{"formula": "YScAlN₃ (yttrium scandium aluminum nitride)", "sg": "#156", "case": "biaxial ε∥ = -2%, (0001) plane", "xc": "DFT-PBEsol", "computed electronic band gap [eV]": 0.18}
{"formula": "cubic BaF₂", "sg": "#225", "case": "+1.5% uniaxial strain parallel to [110]", "xc": "HSE06@PBE", "computed lowest direct bandgap [eV]": 8.943, "observed": "unstrained BaF2 (fluorite, Fm-3m): smallest direct gap = 11.0 eV (single crystal, Γ15-Γ1 interband transition, above exciton peak, reflection spectra)"}
{"formula": "BaCd₂P₂ (barium cadmium phosphide)", "sg": "#62", "xc": "hybrid DFT (HSE06)", "computed electronic band gap [eV]": 1.25, "observed": "BaCd2P2 (P-3m1): band gap = 1.46 eV (powder, photoluminescence)"}
{"formula": "PaSiO4", "sg": "I41/amd", "xc": "DFT (r2SCAN)", "G [GPa]": 65.2, "Young's modulus [GPa]": 175}
{"formula": "TiNbCN", "sg": "#160", "xc": "anisotropic Eliashberg theory in PBEsol", "superconducting transition temperature from anisotropic Eliashberg theory [K]": 5.8}
{"formula": "Ca2ZrTiO6", "sg": "Amm2", "case": "on the lattice of Pb2ZrTiO6", "xc": "hybrid DFT (HSE06)", "computed electronic band gap [eV]": 4.46}
{"formula": "K₂SrSnI₆ (potassium strontium tin iodide)", "sg": "#5", "xc": "DFT (r2SCAN)", "magnetization M [μB/atom]": 0.00}
{"formula": "ScBeC (scandium beryllium carbide)", "sg": "#194", "xc": "DFT-PBE", "formation energy from the elements [eV atom⁻¹]": -0.46}
{"formula": "ordered In₀.₅Sc₀.₅N", "sg": "#156", "xc": "DFT-PBEsol", "formation energy from the elements [eV atom⁻¹]": -0.90}
{"formula": "CaLaNiO₄ (calcium lanthanum nickel oxide)", "sg": "#107", "xc": "r2SCAN+U", "formation energy from the elements [eV atom⁻¹]": -2.67}
{"formula": "CdHgSeTe", "sg": "R3m", "case": "(11-20) surface, 6.7 Å film", "xc": "DFT-PBEsol", "surface ionization energy [eV]": 5.25}
{"formula": "BaZnBiSb (barium zinc bismuth antimonide)", "sg": "#139", "xc": "r2SCAN+rVV10", "formation energy from the elements [eV atom⁻¹]": -0.72}
{"formula": "Sc₂CBrCl", "sg": "#156", "xc": "hybrid DFT (HSE06)", "computed electronic band gap [eV]": 1.54}
{"formula": "BaNiF6", "sg": "R-3m", "xc": "DFT (r2SCAN)", "formation energy from the elements [eV atom⁻¹]": -2.78}
{"formula": "LuYTaVO₈", "sg": "#5", "xc": "DFT (r2SCAN)", "ρ_calc [g/cc]": 7.29}
{"formula": "SrMn(PO₄)₂", "sg": "#15", "xc": "r2SCAN+U", "theoretical specific capacity for lithium insertion [mAh/g]": 79, "mean potential for lithium intercalation [V]": 3.54}